Calculated properties

Nb4V3Mo4 (C2/m) by r2SCAN => g(E_F) 0.92 per eV per atom
beta-GaSe (P6_3/mmc), uniaxial strain ε = -1% along [0001] by SevenNet-0+D3(BJ) (machine-learned potential) => strain energy 0.336 meV/atom, σ (uniaxial, tension positive) -0.444 GPa
CdZnSeS (R3m) by r2SCAN => phononic thermal conductivity κ_ph parallel to the crystallographic a axis at 300 K from the BTE at the r2SCAN level 5.41 W m-1 K-1, BTE-calculated b-direction phonon thermal conductivity κ_ph at 300 K in r2SCAN 5.41 W m-1 K-1, c-axis κ_lat at 300 K from first-principles Boltzmann transport (r²SCAN) 5.76 W m-1 K-1, phonon mean-free-path at a normalised accumulated thermal conductivity of 0.5 at 300 K (Peierls–Boltzmann equation, r²SCAN) 113.9 nm, direction-averaged phonon thermal conductivity of the isotopically pure crystal at 300 K from the Boltzmann transport equation with r2SCAN 5.62 W m-1 K-1, 4-phonon to total scattering rate ratio τ_4ph⁻¹/τ_tot⁻¹ for heat-carrying modes at 300 K (r2SCAN) 23 %
monoclinic HfO2 (P2_1/c), Ca dopant on a Hf site adjacent to a Mg dopant on a Hf site (CaHf–MgHf) by r2SCAN (remark: the host may rearrange around Ca_Hf–Mg_Hf(0); the host may rearrange around Ca_Hf(0)) => pairing energy (Ca_Hf⁰ + Mg_Hf⁰ -> (Ca_Hf-Mg_Hf)⁰, > 0 is attractive) 1.03 eV
Sc3Ga4Al2 (C2/m) by r2SCAN => unscreened free-electron (Drude) plasma energy 3.53 eV, lowest bare plasma energy over all polarisations 3.29 eV, lowest plasmon energy ħω_pl 15.02 eV, total solar absorptance of an opaque surface 43 %, visible light transmission (VLT) through a 10 nm film 22 %, energy width ΔE of the hyperbolic window 0.00 eV
brannerite CdV2O6, Ni dopant on a vanadium site (Ni_V) by r2SCAN with HSE06 band edges => (+/2+) charge transition level above the VBM 0.42 eV, (+/2+) charge transition level below the CBM 3.27 eV, (0/+) charge transition level above the VBM 1.52 eV, (0/+) charge transition level below the CBM 2.17 eV, (-/0) charge transition level above the VBM 1.84 eV, (-/0) charge transition level below the CBM 1.85 eV
AgBiOTe (P4/nmm) by HSE06 => ΔE_f -0.56 eV atom⁻¹
AgGeIrO6 (C2/c) by r2SCAN => ΔE_f -0.88 eV atom⁻¹
rhombohedral DyOF, antisite O on the F sublattice (OF) by r2SCAN with HSE06 band edges (remark: 4f levels left out) => (+/2+) charge transition level above the VBM 0.56 eV, (+/2+) charge transition level below the CBM 6.10 eV, (-/+) charge transition level above the VBM 1.38 eV, (-/+) charge transition level below the CBM 5.29 eV
LaRuGa4 (Pmma) by r2SCAN => second-order elastic constant C44 60.8 GPa, second-order elastic constant C55 44.9 GPa, second-order elastic constant C66 66.9 GPa
Ag3Zr3S8 (R-3m) by r2SCAN => Im ε_inter at ħω = 0.5 eV 8.4, Im ε_inter at ħω = 0.75 eV 2.5, Im ε_inter at ħω = 1 eV 2.7, Im ε_inter at ħω = 1.25 eV 3.5, Im ε_inter at ħω = 1.5 eV 3.4, Im ε_inter at ħω = 2 eV 5.0
Cd4Se3S (Pmn2_1), Eu dopant on a Cd site (EuCd), Wyck. 4b, frac. coords. 0.24 0.67 0.0 by r2SCAN+rVV10 with HSE06 band edges => no-phonon line energy for electron trapping by the defect in charge state +1 1.06 eV, relaxation energy E_rel (electron capture, initial charge +1) 0.14 eV, peak emission energy E_em for electron capture at charge +1 (if radiative) 0.92 eV, full width at half maximum of the emission band at 300 K for electron capture at charge +1 0.20 eV
half-Heusler HfIrBi (F-43m) by r2SCAN + spin-orbit coupling (remark: The undoped crystal's own electrons and holes change the coefficient by 10 μV/K or more up to 10¹⁹ per cm³ at 300 K, up to 10²⁰ at 600 K and up to 10²⁰ at 900 K, and the second set's often at heavier doping and lower temperature too. Those values, of which some even have their sign reversed, hang on the gap, and on giving electrons and holes the same relaxation time. HSE06 gives these bands no gap) => σ/τ (undoped, 300 K) 0.78 ×10¹⁸ per Ω m s, σ/τ (undoped, 600 K) 2.1 ×10¹⁸ per Ω m s, σ/τ (undoped, 900 K) 3.8 ×10¹⁸ per Ω m s
YRhAu2 (I-4m2) by r2SCAN => DOS at E_F with SOC 0.37 per eV per atom
HfPtSi (Pnma) by PBEsol => length of lattice vector a 6.519 Å, cell length b 3.867 Å, c 7.496 Å, theoretical density 14.12 g/cm^3, mean nearest-neighbour distance 2.546 Å; vs measured: a = 6.544, b = 3.88, c = 7.5 Å (X-ray diffraction, on the paper's own axes)
Ba2Ge2Si (C2/m) by r2SCAN => unscreened free-electron (Drude) plasma energy 2.61 eV, lowest bare plasma energy over all polarisations 1.33 eV, lowest plasmon energy ħω_pl 11.15 eV, total solar absorptance of an opaque surface 55 %, visible light transmission (VLT) through a 10 nm film 37 %, energy width ΔE of the hyperbolic window 0.00 eV
Cr2Ti2O7 (C2/m) by HSE06 => computed direct band gap 4.06 eV
film of Ca2Si (011) on Gd3NbO7 (100) by r2SCAN+rVV10 => interfacial work of separation 2.29 J/m^2, minimum atom–atom distance between film and substrate 2.10 Å, interface dipole (ID) 0.20 eV
CdZnTe2 (Cm) by r2SCAN+rVV10 => E above hull 19 meV/atom, atomization energy per atom 2.51 eV atom⁻¹, theoretical density 5.75 g/cm^3, formation energy per atom including spin-orbit coupling -0.498 eV atom⁻¹
Sr4GeS5 (I4), P = 1 GPa by HSE06 => length of lattice vector a 9.339 Å, c 5.959 Å, theoretical density 3.728 g/cm^3, mean nearest-neighbour distance 2.807 Å, minimum first-shell distance around S 2.359 Å, longest S–X distance (X = first-shell neighbor) 3.030 Å
Zr4IrAl (I422) by r2SCAN => lightness in the CIE L*a*b* color space 80, a* (CIELAB colour) 0.00, b* value 2, CIELAB chroma 2
BaCaAu4Bi2 (R-3m) by r2SCAN+rVV10 => wavelength at the reflectance minimum 460 nm, dip reflectance 44 %
Bi2(SeO3)2(SeO4) (C2/c), Nb dopant on a Bi site (NbBi) by the study of a defect in HSE06 (with r2SCAN's lattice and size correction) => depth of the defect donor level from the conduction band edge (HSE06 hybrid functional) 3.62 eV, acceptor transition level of the defect above the valence band maximum (HSE06) 2.62 eV, distance of the deepest charge transition level from the closer band edge, calculated with HSE06 2.51 eV
Ba2Y2O5 (C2/m) by r2SCAN => ratio of bulk to shear moduli (K/G) 2.44, P-wave velocity V_P 5.42 km s⁻¹, sound velocity v_T (shear mode) 2.79 km s⁻¹, mean sound velocity v_m 3.13 km s⁻¹, Debye temperature 359 K, κ_L,min 0.91 W m-1 K-1